Simulation summary

formula, symmetry, functional, remark, energy of formation [eV per atom], experiment
CaCu, Cmcm, r²SCAN, -, -0.11, -
AlIrLa, No. 62, GGA-PBEsol, -, -0.79, -
MgTa2N4, Fd-3m, B3LYP, -, -1.20, -
β-Si2Sr, -, LDA, doubtful: it includes the strain energy of another functional's geometry, -0.44, "formation enthalpy = -120.9 kJ/mol (298 K, Knudsen effusion mass spectrometry and weight loss)"